First-principles data

Er3Tl [Pm-3m] by PBEsol, quasi-harmonic to first order, at constant pressure, with the electrons' part, if any => heat capacity at constant pressure at 300 K by PBEsol 104.0 J/(mol K)
Ca5Rh6Sb6 [Im-3m] by PBEsol, quasi-harmonic to first order, at constant pressure, with the electrons' part, if any => heat capacity at constant pressure at 300 K by PBEsol 415 J/(mol K)
Zr5GeSb3 [P63/mcm] by PBEsol, quasi-harmonic to first order, at constant pressure, with the electrons' part, if any => heat capacity at constant pressure at 300 K by PBEsol 219.6 J/(mol K)
LaPO4 [P6222] by PBEsol, quasi-harmonic to first order, at constant pressure => heat capacity at constant pressure at 300 K by PBEsol 103.8 J/(mol K) [measured: LaPO4 (P21/c): heat capacity = 101.3 J/(mol K) (298 K, calorimetry)]